{"compound": "C₁₆H₈MnN₁₀O₄", "space_group": "P2₁/c", "method": "r2SCAN+rVV10", "formation energy [eV per atom]": -0.03}
{"compound": "Pd4Cu3Sb2", "space_group": "C2/m", "method": "r2SCAN meta-GGA", "mean Bader basin volume (Pd) [Å³]": 16.3, "mean Bader basin volume (Cu) [Å³]": 11.9, "mean Bader basin volume (Sb) [Å³]": 17.9}
{"compound": "C12H10CdN2O4", "space_group": "I4122", "method": "HSE06 hybrid DFT", "electronic permittivity": 2.78, "refractive index": 1.67, "birefringence": 0.239, "reflectance below the gap": 0.063, "electronic polarisability [Å³ per formula unit]": 26.4}
{"compound": "CuGe2P3", "space_group": "Cc", "system": "neutral P vacancy (site 1 of 3), 36-atom cell, from the pure elements", "method": "PET-OMAD-S (machine-learned potential)", "formation energy [eV]": 1.22}
{"compound": "SrCuGa4", "space_group": "Cmcm", "method": "r2SCAN meta-GGA", "plasma frequency [eV]": 5.33, "rms Fermi velocity [×10⁵ m/s]": 8.44, "resistivity times mean free path [×10⁻¹⁶ Ω m²]": 15.7, "lowest plasma frequency [eV]": 4.91, "highest plasma frequency [eV]": 5.87, "resistivity times mean free path along best axis [×10⁻¹⁶ Ω m²]": 13.7}
{"compound": "HfSbH", "space_group": "P-6m2", "method": "r2SCAN meta-GGA", "electrons per atom (filled shells, H 1s)": 1.1, "band centre from the valence band top (filled shells, H 1s) [eV]": -5.70}
{"compound": "polar orthorhombic ZrO₂", "lab value": "ZrO2 (phase not stated): band gap = 5.6 eV", "method": "HSE06@PBE", "computed widest gap near the Fermi level [eV]": 5.852, "computed gap between filled and empty levels [eV]": 5.852}
{"compound": "Ca1 O6 Pb2 U1", "space_group": "P2₁/c", "method": "r2SCAN meta-GGA", "formation energy [eV per atom]": -2.52}
{"compound": "TeSe", "space_group": "P1", "method": "r2SCAN + SOC", "remark": "The undoped crystal's own electrons and holes change the coefficient by 10 μV/K or more up to 10¹⁸ per cm³ at 600 K and up to 10¹⁹ at 900 K, and the second set's often at heavier doping and lower temperature too. Those values hang on the gap, and on giving electrons and holes the same relaxation time. r2SCAN usually makes a gap too narrow. HSE06 gives these bands a gap of 0.86 eV", "undoped Seebeck coefficient (300 K) [μV/K]": -227, "undoped Seebeck coefficient (600 K) [μV/K]": -17, "undoped Seebeck coefficient (900 K) [μV/K]": 82}
{"compound": "Ag1 Cu2 Sb1 Te4(101) slab", "space_group": "I4̄2m", "system": "terminated by half a plane of Ag over Te", "method": "r2SCAN+rVV10", "tensile surface stress averaged over directions [N/m]": -0.3}
{"compound": "ordered Sn₀.₅Ge₀.₅O₂", "space_group": "Cmmm", "system": "Tm incorporated on the Sn sublattice", "method": "r2SCAN with HSE06 band edges", "remark": "further charges may be stable; 4f levels left out", "transition level above valence band (0/-1) [eV]": 0.78, "transition level below conduction band (0/-1) [eV]": 2.19}
{"compound": "orthorhombic WTe₂", "system": "temperature: 600 K", "method": "r2SCAN+rVV10", "cubic forces at classical thermal displacements percent of harmonic": 21, "four phonon percent of heat carrying phonons scattering": 4, "tunnelling percent of conductivity": 1}
{"compound": "orthorhombic Cd₂GeAs₄(001) covered by monoclinic HfZrO₄(001) [ferroelectric hafnia (100)]", "method": "r2SCAN+rVV10", "work of separation [J/m²]": 0.616, "shortest distance across [Å]": 2.39, "interface dipole [eV]": 0.511}
{"compound": "rhombohedral IrF₃(112̄0) covered by tetragonal MgF₂(101)", "method": "r2SCAN+rVV10", "work of separation [J/m²]": 2.26, "shortest distance across [Å]": 1.95, "interface dipole [eV]": -1.57}
{"compound": "K₂Co(HPO₃)₂·2H₂O", "space_group": "C2/m", "method": "r2SCAN+U", "nearest neighbours (H–O) [Å]": 0.98, "nearest neighbours (H–P) [Å]": 1.42, "nearest neighbours (P–O) [Å]": 1.53, "nearest neighbours (Co–O) [Å]": 2.08, "nearest neighbours (K–O) [Å]": 2.72}
{"compound": "NaGaSiO4", "space_group": "P63", "method": "HSE06 hybrid DFT", "computed band gap [eV]": 5.87}
{"compound": "Ca2SnO4", "space_group": "Imma", "system": "Al on Sn's site", "method": "r2SCAN with HSE06 band edges", "remark": "further charges may be stable", "emission width at 300 K (electron capture at charge 0) [eV]": 0.65}
{"compound": "Ga1 In1 O5 Sn1", "space_group": "P2/m", "method": "HSE06 hybrid DFT", "computed band gap [eV]": 3.26}
{"compound": "C12H26N6O8", "space_group": "P-1", "method": "r2SCAN+rVV10", "remark": "has imaginary modes; without LO-TO splitting", "highest zone-center phonon [cm⁻¹]": 3573}
{"compound": "Ag2 Be1 Sn1 Te4", "space_group": "P1", "method": "MACE-MPA-0 (machine-learned potential)", "volume [Å³ per atom]": 31.2}
{"compound": "Li2 O6 Pu1 Rb2", "space_group": "R3̄m", "method": "r2SCAN meta-GGA", "electron density of states mass [m_e]": 24, "effective density of conduction states at 300 K [per cm³]": 2.9e+21, "distance to the next conduction band of its spin [eV]": 1.05, "distance to the conduction bottom of the other spin [eV]": 0.12, "hole mass [m_e]": 5.8, "hole density of states mass [m_e]": 8.4}
{"compound": "Ca1 O5 Ti2", "space_group": "Cmcm", "method": "r2SCAN, of the electrons alone, at long wavelengths", "birefringence": 0.087, "refractive index": 2.264}
{"compound": "Ca3Ni3Si2", "space_group": "Pnma", "method": "r2SCAN meta-GGA", "permittivity at 633 nm (ε1)": -6.3, "permittivity at 633 nm (ε2)": 12}
{"compound": "Mo1 Nb3 Ti1", "space_group": "Cm", "method": "r2SCAN meta-GGA", "shear modulus [GPa]": 44.0, "Young's modulus [GPa]": 122, "Poisson ratio": 0.38, "density [g/cm³]": 8.14, "hydrostatic bulk modulus [GPa]": 176, "universal anisotropy index": 1.0}
{"compound": "tetragonal perovskite SrHfO₃", "lab value": "SrHfO3 (Pnma): band gap = 6.1 eV (film, spectroscopic ellipsometry)", "method": "optB88-vdW", "computed smallest direct gap [eV]": 4.204}
{"compound": "As1 S1 Si1", "space_group": "P1̄", "system": "free holes", "method": "HSE06 + SOC", "Seebeck coefficient at 300 K (doping 1e+18 per cm³) [μV/K]": 538, "Seebeck coefficient at 300 K (doping 1e+19 per cm³) [μV/K]": 341, "Seebeck coefficient at 300 K (doping 1e+20 per cm³) [μV/K]": 156, "Seebeck coefficient at 300 K (doping 1e+21 per cm³) [μV/K]": 39}
{"compound": "Al3 Au2 Ba1", "space_group": "C2/m", "method": "r2SCAN meta-GGA", "states at the Fermi level per eV per atom of its element (Ba 5d)": 0.49, "states at the Fermi level per eV per atom of its element (Au 5d)": 0.082, "states at the Fermi level per eV per atom of its element (Al 3p)": 0.40}
{"compound": "P2 Pt1 Si3", "space_group": "P1", "system": "Ge incorporated on the P sublattice, Wyck. 1a, frac. coords. 0.44 0.68 0.33", "method": "r2SCAN with HSE06 band edges", "transition level above valence band (0/-1) [eV]": 0.01, "transition level below conduction band (0/-1) [eV]": 1.00}
{"compound": "H4 Na1 O8 P1 S1", "space_group": "P2₁", "system": "CB electrons", "method": "r2SCAN + SOC", "Seebeck coefficient at 300 K (doping 1e+18 per cm³) [μV/K]": -412, "Seebeck coefficient at 300 K (doping 1e+19 per cm³) [μV/K]": -220, "Seebeck coefficient at 300 K (doping 1e+20 per cm³) [μV/K]": -72}
{"compound": "Al1 Ru1 Ta1 V1", "space_group": "F4̄3m", "system": "99Ru Mössbauer effect", "method": "r2SCAN meta-GGA", "isomer shift against Ru metal (Ru) [mm/s]": -0.14, "quadrupole coupling (Ru) [mm/s]": 0.00}
{"compound": "glassy silicon aluminum zirconium oxynitride (Si₀.₆₉Al₀.₂Zr₀.₁₁O₁.₁₃₅N₀.₅₁)", "method": "r2SCAN+rVV10", "remark": "a learned potential made the glass; this method failed its lab check; its conductivities tend to be low", "Allen-Feldman thermal conductivity at 300 K [W/(m K)]": 1.01, "thermal diffusivity at 300 K [mm²/s]": 0.496}
{"compound": "Zr3WN6", "space_group": "Cmc21", "method": "r2SCAN meta-GGA", "computed smallest direct gap [eV]": 2.249}